Simulation summary

AlB2-type HfB₂ (P6/mmm), +2.25% (101̄0) biaxial strain by GGA-PBEsol -> lowest optical phonon at the zone centre (negative if imaginary) 412.6 cm⁻¹
Sr4ZnMg (P4/mmm) by r²SCAN -> lowest optical phonon at the zone centre (negative if imaginary) 39.47 cm⁻¹
WMoRu2 (Pmmm) by HSE06 -> lowest optical phonon at the zone centre (negative if imaginary) 96.17 cm⁻¹
tetragonal Al₄Ge (I4/m) by MACE-MPA-0 (machine-learned potential) -> lowest optical phonon at the zone centre (negative if imaginary) 116.7 cm⁻¹
orthorhombic WMo₃Te₈ (Imm2) by rVV10 -> lowest optical phonon at the zone centre (negative if imaginary) 22.30 cm⁻¹
orthorhombic Y₂Ir₂In (Immm), ε_biax = +3% in the (100) plane, all other strains zero by r²SCAN -> lowest optical phonon at the zone centre (negative if imaginary) 72.23 cm⁻¹
orthorhombic Pt₂Pd₂Zn (Immm) by PET-OMat-S (machine-learned potential) -> lowest optical phonon at the zone centre (negative if imaginary) 56.03 cm⁻¹
tetragonal AgAlGeS₄ (I4̄) by r²SCAN -> lowest optical phonon at the zone centre (negative if imaginary) 60.34 cm⁻¹, onset of strong absorption (10 per μm) 3.174 eV, reflectance at 589 nm 19.24 %, refractive index at 589 nm 2.563, extinction coefficient at 589 nm 0.000, refractive index at 193 nm 2.261
SrCd2N2 (P-3m1) by SevenNet-0 (machine-learned potential) -> lowest optical phonon at the zone centre (negative if imaginary) 90.27 cm⁻¹
AgBiOTe (P4/nmm), +2.25% shear strain between [001] and [110] by SevenNet-l3i5 (machine-learned potential) -> lowest optical phonon at the zone centre (negative if imaginary) 20.85 cm⁻¹
C40 CrSi₂, under 15 GPa pressure by GGA-PBEsol -> lowest optical phonon at the zone centre (negative if imaginary) 212.5 cm⁻¹, mean lattice thermal conductivity at 300 K 36.70 W/(m K), lattice thermal conductivity across the c axis at 300 K 34.20 W/(m K), lattice thermal conductivity along the c axis at 300 K 41.70 W/(m K), mean lattice thermal conductivity at 300 K with a single isotope of each element 39.19 W/(m K) [experiment: CrSi2 (P6222) at ambient pressure: thermal conductivity = 6.28 W/(m K), thermal conductivity = 10.5 W/(m K) (single crystal, in the basal plane, 300 K, less the electrons' part), thermal conductivity = 14.5 W/(m K) (single crystal, along c, 300 K, less the electrons' part)]
orthorhombic Rh₃Au (Cmmm) by PET-OMAD-S (machine-learned potential) -> lowest optical phonon at the zone centre (negative if imaginary) 89.29 cm⁻¹
rhombohedral Hg₄Se₃Te (R3m) by GGA-PBEsol -> lowest optical phonon at the zone centre (negative if imaginary) 17.23 cm⁻¹
monoclinic Al₂Ga₄SbPAs₄ (Cm) by GGA-PBEsol -> lowest optical phonon at the zone centre (negative if imaginary) 59.12 cm⁻¹
tetragonal Cr₇Ir (I4/mmm) by PET-OMat-S (machine-learned potential) -> lowest optical phonon at the zone centre (negative if imaginary) 112.8 cm⁻¹
rhombohedral Zr₂ZnN (R3̄m) by GGA-PBEsol -> lowest optical phonon at the zone centre (negative if imaginary) 123.5 cm⁻¹, resistivity from phonons at 300 K (in the basal plane) 39.39 μΩ cm, resistivity from phonons at 300 K (along c) 52.85 μΩ cm, electron-phonon coupling constant λ 0.588, electrons' mean free path at 300 K 3.672 nm
tetragonal Be₂ZnHgSe₄ (I4̄) by r²SCAN -> lowest optical phonon at the zone centre (negative if imaginary) 55.96 cm⁻¹, mean electronic relative permittivity 6.894, long-wavelength refractive index (mean over directions) 2.626, birefringence (extraordinary less ordinary index) -0.117
orthorhombic In₃AlPAs₃ (Pmm2), under 2 GPa pressure by HSE06 -> lowest optical phonon at the zone centre (negative if imaginary) 48.58 cm⁻¹
hexagonal Mg₃N₂ (P6₃/mmc), -0.75% (0001) biaxial strain by SevenNet-0 (machine-learned potential) -> lowest optical phonon at the zone centre (negative if imaginary) 124.5 cm⁻¹
tetragonal LuAg₂ (I4/mmm) by GGA-PBEsol -> lowest optical phonon at the zone centre (negative if imaginary) 119.5 cm⁻¹, resistivity from phonons at 300 K (in the basal plane) 7.340 μΩ cm, resistivity from phonons at 300 K (along c) 7.604 μΩ cm, electron-phonon coupling constant λ 0.146, electrons' mean free path at 300 K 22.97 nm
trigonal InGaTe (P3m1), [0001] axis strained uniaxially by +1% by GGA-PBEsol -> lowest optical phonon at the zone centre (negative if imaginary) 73.79 cm⁻¹
orthorhombic ScGe₂ (Cmcm), +2% (001) biaxial strain by HSE12s -> lowest optical phonon at the zone centre (negative if imaginary) 82.41 cm⁻¹
Sr3SSe2 (P-3m1), at 1 GPa by GGA-PBEsol -> lowest optical phonon at the zone centre (negative if imaginary) 83.39 cm⁻¹, mean electronic relative permittivity 5.277, long-wavelength refractive index (mean over directions) 2.297, birefringence (extraordinary less ordinary index) -0.004
MgCdSi2P4 (I-4), +1.2% biaxial strain in the (001) plane by HISS -> lowest optical phonon at the zone centre (negative if imaginary) 100.2 cm⁻¹
tetragonal BaPtZn₂Ge (I4mm) by GGA-PBEsol -> lowest optical phonon at the zone centre (negative if imaginary) 65.13 cm⁻¹, resistivity from phonons at 300 K (in the basal plane) 31.04 μΩ cm, resistivity from phonons at 300 K (along c) 20.25 μΩ cm, electron-phonon coupling constant λ 0.428, electrons' mean free path at 300 K 8.286 nm
tetragonal MgYSn₂ (I4/mmm) by HSE06 -> lowest optical phonon at the zone centre (negative if imaginary) 87.27 cm⁻¹
cubic antiperovskite Ca3GeO (Pm-3m), -0.75% uniaxial strain along [001] by PET-OMat-S (machine-learned potential) -> lowest optical phonon at the zone centre (negative if imaginary) 104.9 cm⁻¹
tetragonal Sr₄IrAu (P4/mmm) by PET-OMat-S (machine-learned potential) -> lowest optical phonon at the zone centre (negative if imaginary) 24.08 cm⁻¹
VMoNbS6 (Cm), -1% biaxial strain in the (001) plane by r2SCAN+D3(BJ) -> lowest optical phonon at the zone centre (negative if imaginary) 124.6 cm⁻¹
BaCu3O4 (Cmmm), +3% uniaxial strain along [001] by GGA-PBEsol -> lowest optical phonon at the zone centre (negative if imaginary) 97.19 cm⁻¹
CSi3 (P-6m2) by HSE06 -> lowest optical phonon at the zone centre (negative if imaginary) 84.51 cm⁻¹
hexagonal KCdP (P6₃/mmc) by r²SCAN -> lowest optical phonon at the zone centre (negative if imaginary) 48.84 cm⁻¹, mean lattice thermal conductivity at 300 K 3.003 W/(m K), lattice thermal conductivity along the c axis at 300 K 1.274 W/(m K), mean lattice thermal conductivity at 300 K with a single isotope of each element 3.068 W/(m K)